DFT results

Q: What does DFT-PBEsol give for W$_2$MoO$_9$ (Cmmm) (+3% biaxial strain in (001), no Poisson relaxation)?
A: The energy relative to the unstrained cell is 35.02 meV/atom and the mean in-plane stress, positive in tension is 12.40 GPa.

Task: estimate the DFT-r2SCAN result for WOs$_2$Zn (Fm-3m).
Answer: volume 14.4 Å³/atom

Task: estimate the PET-MAD-S 1.6 (machine-learned potential) result for LaYV$_2$O$_8$ (I-4m2).
Answer: volume 14.2 Å³/atom

Task: estimate the r²SCAN, from the Fermi surface result for Li$_5$Pb (P-3m1).
Answer: mean plasma frequency 4.57 eV

When ZrPtSi (Pnma) is measured, the volume is 16.17 Å³/atom (295 K, diffraction).
Q: What does DFT (LDA) give for ZrPtSi (Pnma)?
A: The volume is 15.8 Å³/atom.

Task: estimate the PBEsol+DMFT at 600 K with a fixed double counting result for ScMnBi$_2$ (P-3m1) (double counting: fixed, kelvin: 600).
Answer: magnetic ions' share of the states at the poorer edge of the gap by DMFT, taken as 0 if there is no gap or a wide band sets it 0.0 %

Task: estimate the DD-r²SCANH with spin-orbit coupling result for BST 50/50 (R3m).
Answer: excess of the least direct gap over the band gap by DD-r2SCANH 0.00 eV

As measured, Al2O3 (α, R-3c) has a band gap of 8.8 eV (300 K).
Task: estimate the DFT-r2SCAN result for Al2O3 (Pbcn).
Answer: calculated least direct gap 6.56 eV